DFT results

PBE0 run on orthorhombic CsBi₃Se₅ in Pnma, no. 62 finished: calculated energy band gap = 2.04 eV
r²SCAN run on monoclinic Nb₂V₄Ga₃C₃ in C2/c, no. 15 finished: calculated energy band gap = 0.00 eV
HSE run on tetragonal K₂TaPN₄ in I4̄, no. 82 finished: calculated energy band gap = 4.09 eV
PBEsol+D3(BJ) run on trigonal Sr₃Ga₃Ge₂SbO₁₄ in P321, no. 150 finished: calculated energy band gap = 3.23 eV
HSE run on trigonal GdAu₃O₆ in P3̄m1, no. 164 finished: calculated energy band gap = 3.23 eV
GW (G0W0@r2SCAN) run on CdTe2 in Pa-3, start: r²SCAN finished: calculated energy band gap = 1.12 eV [measured: CdTe2 (Pa-3): band gap = 1.08 eV (film, indirect gap)]
HSE run on cubic TmSb in Fm3̄m, no. 225 (remark: 4f levels left out) finished: calculated energy band gap = 0.00 eV
r2SCAN+rVV10 run on monoclinic Ba₃Al₂Bi₄ in C2/c, no. 15 finished: calculated energy band gap = 0.64 eV